Computed values

Formula & Space group & Theory & Enthalpy of formation [eV per atom] & measured \\
\hline
Cs2Rb5O2Cl3 & I4/mmm, #139 & r²SCAN+rVV10 & -1.70 & - \\
K2TlPaS4 & P2/m, #10 & r²SCAN+rVV10 & -1.50 & - \\
laurite (ruthenium disulfide) & - & r²SCAN-L & -0.65 & formation enthalpy = -206 kJ/mol \\
Hf3SiC & Cmcm & r2SCAN meta-GGA & -0.88 & - \\
NaCdPuCl6 & P-31c, #163 & r²SCAN+rVV10 & -2.03 & - \\
cadmium uranate (CdUO4) & Cmmm, #65 & r2SCAN meta-GGA & -2.66 & - \\
HfNi2B2 & I4/mmm, #139 & r2SCAN meta-GGA & -0.69 & - \\
RbVF4 & Cmmm, #65 & r²SCAN+U & -3.19 & - \\